First-principles data

At the DFT (r2SCAN) level, YFeBN (P4/nmm) shows a distance between the nearest boron and nitrogen atoms of 1.47 Å, a distance between the nearest iron and boron atoms of 2.18 Å and a distance between the nearest yttrium and nitrogen atoms of 2.38 Å.

According to hybrid DFT (HSE06), Bi₃O₃(AsO₄) (R3m) has a calculated energy gap of 3.40 eV.

According to DFT (r2SCAN), Sc₃WRu₄ (R3̄m) has a reflectivity for light of wavelength 450 nm of 54 %, a reflectivity for light of wavelength 550 nm of 56 %, a reflectivity for light of wavelength 633 nm of 57 % and a reflectivity for light of wavelength 650 nm of 57 %.

At the EAM (force field) level, Ni₅Ag₃ (Cmmm) shows a G_Hill of 30.25 GPa, a modulus of elasticity (Hill average) of 83.81 GPa, a Voigt-Reuss-Hill Poisson ratio ν_VRH of 0.386, an aggregate compressional wave velocity V_P of 4.178 km s⁻¹, a transverse wave speed c_T in a polycrystalline solid of 1.804 km s⁻¹ and an elastic Debye temperature θ_D of 253.1 K.

At the DFT (r2SCAN) level, Pt₉InAl₂ (P4/mmm) shows a ħω_p of 4.28 eV, a root mean square (RMS) electron velocity on the Fermi surface of 3.96 ×10⁵ m/s, a ρ·λ of 11.7 ×10⁻¹⁶ Ω m², a ħω_p,min of 3.57 eV, a maximum plasma frequency of 4.59 eV and a best-axis ρλ of 10.2 ×10⁻¹⁶ Ω m².

According to DFT (r2SCAN), BaB2C2 (P4/mbm) has a K/μ of 1.50, a longitudinal sound velocity of 7.24 km s⁻¹, a transverse speed of sound of 4.30 km s⁻¹, a v_m of 4.76 km s⁻¹, a Debye temperature T_D of 598 K and a minimum lattice thermal conductivity κ_min of 1.6 W/m-K.

According to DFT (r2SCAN), Ti4Ge3Si (P21/m) (remark: may be too low, without LO-TO splitting) has a phonon cut-off frequency ν_max of 408 cm⁻¹.

At the DFT (r2SCAN) level, Sc₃As₂S (Immm) (at 15 GPa) shows a lattice parameter along the a axis of 3.658 Å, a b of 5.179 Å, a unit-cell parameter c of 10.97 Å, a density ρ of 5.061 g/cm³, a mean nearest-neighbor separation of 2.577 Å and a distance from scandium to the closest atom in its first coordination shell of 2.565 Å.

According to r2SCAN+rVV10, 2H-MoTe2 (P63/mmc) has a dω_max/dP of 2.2 cm-1/GPa, a Grüneisen constant of the highest-frequency vibration of 0.25, a min. Grüneisen γ (modes ≥ 50 cm-1) of 0.16 and a volumetric elastic modulus of 34 GPa. Experimentally, MoTe2 (P63/mmc) has a bulk modulus of 39.4 GPa (by x-ray diffraction under pressure, on a powder).

At the r2SCAN+rVV10 level, C6H16BrN (P21) shows an elastic tensor component C46 of 0.6 GPa.

At the r2SCAN+rVV10 level, Fr₃BAsP (Cc) shows an As quadrupolar coupling constant C_Q (absolute value) of 15.1 MHz, a highest-frequency As NQR line of 8.39 MHz, a V_zz at the P nucleus of -2.85 ×10²¹ V/m² and a phosphorus electric field gradient (EFG) asymmetry parameter of 0.21.

At the DFT (r2SCAN) level, AgTaWO6 (R3) shows a shear modulus of 26.6 GPa, a Young modulus of 75.2 GPa, a Poisson's ratio ν of 0.41, a density ρ of 8.14 g/cm³, a hydrostatic bulk modulus of 140 GPa and an A_U of 10.

At the r2SCAN+rVV10 level, a (100)-oriented Mg(NH₃)(H₅BN)₂ surface (P2₁/c) (terminated by half a layer of H over half a layer of H, N, half a layer of H and B, from the bulk band edges) shows a surface IP of 5.34 eV.

At the OFR2 level, an As-for-P substitution in La₃Rh₉P₂ (P3̄m1) (substituted fraction x = 1/4) (remark: doubtful: it includes the strain energy of another functional's geometry) shows a ΔE_sub of 1.17 eV.

At the DFT-PBEsol level, Mg₂Cu (Fddd) shows a lattice parameter along the a axis of 5.216 Å, a b of 8.922 Å and a unit-cell parameter c of 18.153 Å. When it is measured, a = 5.284, b = 9.07, c = 18.25 Å (diffraction, on the paper's own axes).

According to GW (G0W0 from r2SCAN), ordered ZnTe₀.₅Se₀.₅ (R3m) has a calculated minimum direct energy gap of 1.88 eV, a quasiparticle residue at the top of the valence band of 0.78, a renormalisation factor Z at the conduction-band minimum of 0.80, a calculated band gap with SOC of 1.63 eV and a calculated minimum vertical band gap in the presence of SOC of 1.63 eV. Measurements on ZnTe0.5Se0.5 (alloy, F-43m) find a band gap of 2.12 eV and a band gap of 2.3 eV.

At the DFT (r2SCAN) level, Ba₃Pd₄Zn₂ (C2/m) shows a ħω_p of 3.42 eV, a root mean square (RMS) electron velocity on the Fermi surface of 4.74 ×10⁵ m/s, a ρ·λ of 21.4 ×10⁻¹⁶ Ω m², a ħω_p,min of 2.45 eV, a maximum plasma frequency of 4.17 eV and a best-axis ρλ of 15.9 ×10⁻¹⁶ Ω m².

At the DFT (r2SCAN) level, a ZrZn/3C-SiC(001) stack shows an interfacial energy of 1.67 J m-2.

According to DFT (r2SCAN), MgSO₃ (R3̄) has an in-plane (ab) hole effective mass of 6.9 m0 and a hole effective mass along the c axis of 4.3 m0.

According to DFT (r2SCAN), a WGe₂/GaP(110) stack has an interfacial energy of 0.94 J m-2.

At the r2SCAN+rVV10 level, BiAlSe₂ (C2/c) shows a wavelength of the dip in reflectivity of 680 nm and a reflectance at the dip of 33 %.

At the DFT (r2SCAN) level, BaLaNi₂ (Amm2) shows a ħω_p of 2.51 eV, a root mean square (RMS) electron velocity on the Fermi surface of 2.47 ×10⁵ m/s, a ρ·λ of 21.8 ×10⁻¹⁶ Ω m², a ħω_p,min of 2.08 eV, a maximum plasma frequency of 2.91 eV and a best-axis ρλ of 18.0 ×10⁻¹⁶ Ω m².

At the r2SCAN with HSE06 band edges level, a Cl-for-O substitution in NASICON NaSn₂(PO₄)₃ (R3̄c) (36f site at (0.02, 0.19, 0.91), most favorable growth conditions for the defect) shows a formation energy at the VBM for charge state 0 of 3.03 eV and a formation energy at the VBM for charge state -1 of 6.81 eV.

At the the relaxation of a second structure type (r2SCAN) level, NaScTe2 (R-3m) shows a DFT band gap change on transformation to the chalcopyrite structure of 1.34 eV and a volume change on transformation to the chalcopyrite structure of 33.7 %.

According to hybrid DFT (HSE06), ordered PdNi₂Zn₀.₅Cd₂.₅ (I4/mmm) has a mean density of states in a window of roughly ±0.4 eV centred on E_F of 0.279 states/eV per atom.

At the DFT (r2SCAN) level, LaY₅Al₄ (P4/mmm) shows a N_5d(E_F) of La in states/(eV·La atom) of 1.25, a N_4f(E_F) of La in states/(eV·La atom) of 0.15, a N_4d(E_F) of Y in states/(eV·Y atom) of 0.54 and a N_3p(E_F) of Al in states/(eV·Al atom) of 0.15.

At the rev-vdW-DF2 level, SnTiPtSe6 (P312) (remark: doubtful: the cell and its end members may not have kept one structure) shows an E_mix (ref. SnPt₂Se₆ and SnTi₂Se₆, both P3̄1m) of 49.14 meV per atom.

According to hybrid DFT (HSE06), KNa₂P (Pmmn) (biaxially strained by +1.5% in the (001) plane, cell otherwise fixed) has a calculated energy gap of 0.82 eV.

At the DFT (r2SCAN) level, ScMgRh (I4mm) shows a 3d-projected electron count per Sc site in the occupied bands of 1.9, a centroid of the occupied Sc 3d PDOS (E_F = 0) of -2.03 eV, a 4d-projected electron count per Rh site in the occupied bands of 8.6 and a centroid of the occupied Rh 4d PDOS (E_F = 0) of -2.75 eV.

According to r2SCAN, against HSE06's band edges, a Cu-for-Zn substitution in ordered Mg₀.₅Zn₀.₅SiAs₂ (I4̄) has an acceptor transition level relative to the valence band maximum of 0.51 eV, a deepest defect level measured from the nearest band edge of 0.51 eV, a defect-related photoluminescence (PL) peak energy of 1.19 eV and a classical energy barrier to non-radiative capture at the defect of 3.32 eV.

At the r2SCAN+rVV10 level, MnPtS₄ (C2/m) (temp. 600 K) shows a median v_g (heat carriers, lowest-κ direction) of 0.76 km s⁻¹ and a median lifetime of heat-carrying phonons along the direction of lowest thermal conductivity of 23 ps.

At the r2SCAN+rVV10 level, a-As₃₈Se₃₆Te₂₆ (remark: a learned potential made the glass) shows a density ρ of 4.83 g/cm³.